Computed values

trigonal MoCl3 (P-31c) / r2SCAN+U+rVV10 / largest atomic moment: 2.13 μB / magnetisation: 0.00 T / lead of parallel spins over the best other order: -13 meV per magnetic atom
orthorhombic CoVO3 (Pnma) / DFT-r2SCAN / density: 5.15 g/cm³ / energy above competing phases: 8 meV/atom / cohesive energy: 5.64 eV/atom
cubic LaAlO3 (Pm-3m) / DFT-PBE / energy of formation: -3.27 eV per atom [expt.: La2Al2O6 (R-3c): formation enthalpy = -3588 kJ/mol (298 K)]
cubic YAg2Cd (Fm-3m) / DFT (LDA) / volume: 19.4 Å³ per atom
monoclinic Y2MgCrO6 (P21/c) / DFT-PBE / net moment: 0.20 μB per atom
tetragonal ZrCuSiP (P4/nmm), compare: mixture / LDA against the same mixture / energy in LDA above the mixture of its competing phases: -40 meV per atom
rhombohedral TiSiC2 (R3m), biaxially strained by +1% in the (0001) plane / DFT-PBEsol / energy relative to the unstrained cell: 2.500 meV/atom / mean in-plane stress, positive in tension: 3.899 GPa
RuB2 (Pmmn) / DFT-PBE / volume: 9.0 Å³ per atom [expt.: volume = 8.97 Å³/atom (diffraction)]
cubic SrCa3 (Pm-3m) / PET-OMAD-S (machine-learned potential) / shear modulus (Hill average): 7.91 GPa / Young's modulus (Hill average): 20.37 GPa / highest zone-centre vibration of the computed cell: 151.8 cm⁻¹ / energy of mixing from Ca and Sr in the Fm-3m structure: 11.44 meV/atom / Poisson's ratio (Hill average): 0.287 / longitudinal speed of sound in a polycrystal: 3.639 km/s
C, sheet, two layers, parallel, C over C / DFT (LDA) / binding energy of the two layers: 0.089 J/m²
tetragonal Ba2CaHg2 (P4/mbm) / r2SCAN+rVV10 / largest atomic moment: 0.10 μB / magnetisation: 0.04 T / size of the spin polarisation at Fermi level: 7 %
monoclinic CeOF2 (P21/c), treated as non-magnetic / DFT-r2SCAN / energy of formation: -3.89 eV per atom